Computed values

[r²SCAN] Ca2H2S3 [P-3m1, no. 164]: high-frequency dielectric constant = 3.67, lowest optical phonon frequency ω_opt(Γ) = 77 cm^-1, maximum phonon frequency ω_max at Γ (with NAC) = 2709 cm^-1
[r²SCAN+rVV10] TlHgAuTe2 [Pnma]: calculated density = 9.68 g/cc, energy relative to competing phases = 54 meV atom⁻¹, cohesive energy of the solid = 2.53 eV atom⁻¹
[AM05] alpha-Sn [Fd-3m], -2.4% uniaxial strain along [110], other dimensions held: electronic density of states near the Fermi level (within about 0.2 eV) = 0.060 states/eV per atom, E(ε) − E(0) = 4.509 meV atom⁻¹, uniaxial tensile stress (negative in compression) = -1.735 GPa
[LDA] ZrWN [P4/nmm, no. 129] (remark: doubtful: it includes the strain energy of another functional's geometry): ΔH_f = -0.6 eV atom⁻¹
[GGA-PBE] ordered Na0.5Li0.5S [P63/mmc, no. 194]: m_h* (harmonic average over directions) = 0.762 m₀, elastic stiffness constant C11 = 56.34 GPa, elastic stiffness constant C12 = 24.09 GPa, elastic stiffness constant C13 = 13.34 GPa, elastic stiffness constant C33 = 58.78 GPa
[MACE-MPA-0 (machine-learned potential)] Sn3S2Se [P-3m1]: volume per atom = 26 A^3/atom
[LDA] Sb4As3Br3 [C2/m], sheet, 1 layer: electronic density of states near the Fermi level (within about 0.2 eV) = 0.110 states/eV per atom
[r²SCAN+rVV10] ZnAu2BrCl3 [Ima2, no. 46]: calculated density = 5.91 g/cc, energy relative to competing phases = 69 meV atom⁻¹, cohesive energy of the solid = 2.77 eV atom⁻¹
[HSE06] BaPbTi2O6 [I4mm, no. 107]: calculated smallest valence-to-conduction band separation at the same k-point = 3.65 eV
[GGA-PBE] K4ZnP2 [R-3m, no. 166]: volume per atom = 35 A^3/atom; vs observed: volume 34.53 Å³/atom (diffraction)
[GGA-PBEsol] LaNi2GeP [I4mm, no. 107]: electrical resistivity at 300 K = 22 micro-ohm cm
[r²SCAN] Li2ZnO2 [P21/m, no. 11]: calculated density = 3.51 g/cc, energy relative to competing phases = 100 meV atom⁻¹, cohesive energy of the solid = 3.83 eV atom⁻¹